crystal, symmetry, system, method, result, measured
WSSe/WS₂ bilayer, -, -, r2SCAN+rVV10, interlayer adhesion energy 18.01 meV/Å²; interlayer separation 3.519 Å; interface dipole Δ -0.042 eV, -
ScTi₃Ru₄, Pmmm, -, r2SCAN meta-GGA, real part of the dielectric constant at a wavelength of 633 nm 17; imaginary relative permittivity (2nk) at 633 nm 36, -
YAgTe₂, P-3m1, -, PET-OMAD-S+D3(BJ) (machine-learned potential), lowest Γ-point phonon frequency excluding acoustic modes (imaginary reported as negative) 76.13 cm^-1, -
Ag2AsPS4, P1, -, r2SCAN+rVV10, elastic constant C45 -9.8 GPa; elastic constant C46 4.6 GPa; elastic constant C56 4.4 GPa, -
K2PbCl4, C2/m, on the lattice of Rb2PbCl4, HSE06 hybrid DFT, calculated lowest direct band-gap energy E_dir 4.346 eV, -
NaCu₂(SO₄)₂(OH)·H₂O, Cm, -, HSE06 hybrid DFT, calculated bandgap 4.21 eV, -
Li3Ho2YTe6, C2/m, -, r2SCAN+rVV10, CBM effective mass 0.40 m₀, -
C₁₀H₁₂BrNO₃, P2₁, -, r2SCAN+rVV10, per-atom electron population of the occupied N(2p) states 3.6; occupied N 2p band centre relative to the VBM -4.10 eV; per-atom electron population of the occupied Br(4p) states 5.0; occupied Br 4p band centre relative to the VBM -2.22 eV, -
Ta₂Mn, I4/mmm, -, r2SCAN meta-GGA, magnetic moment 0.00 μ_B/atom, -
potassium lutetium diphosphate (KLuP₂O₇), P2₁/c, -, r2SCAN meta-GGA, per-atom electron population of the occupied K(3p) states 6.0; occupied K 3p band centre relative to the VBM -11.28 eV; per-atom electron population of the occupied Lu(5d) states 1.2; occupied Lu 5d band centre relative to the VBM -3.43 eV; per-atom electron population of the occupied Lu(4f) states 14; occupied Lu 4f band centre relative to the VBM -1.28 eV, -
ZnMn₂S₄, Fd-3m, -, r2SCAN meta-GGA, per-atom electron population of the occupied Zn(3d) states 10; mean energy of the filled zinc 3d states measured from the Fermi level -7.23 eV; per-atom electron population of the occupied Mn(3d) states 5.2; mean energy of the filled manganese 3d states measured from the Fermi level -3.62 eV; per-atom electron population of the occupied S(3p) states 4.9; mean energy of the filled sulfur 3p states measured from the Fermi level -3.56 eV, -
neodymium oxytungstate (Nd₂WO₆), C2/c, -, r2SCAN+U, V/N 14.0 Å³ per atom, volume = 13.86 Å³/atom (diffraction)
HfTa₃C₂, P3m1, -, "r2SCAN, from the Fermi surface", ⟨ωp⟩ 3.46 eV, -
Ga2Te3, C2/m, -, r2SCAN+rVV10, mean Bader effective charge QB of Ga 0.70 e; mean Bader effective charge QB of Te -0.47 e, -
LaCuSb₂, P4/nmm, -, r2SCAN+rVV10, absorption cross section per unit volume of a small sphere in water from 400 to 700 nm 13 μm²/μm³; absorption cross section per unit volume of a small sphere in water from 700 to 1350 nm 7.0 μm²/μm³, -
Co₂Pt₇, P-31m, -, r2SCAN meta-GGA, magnetic moment 0.70 μ_B/atom, -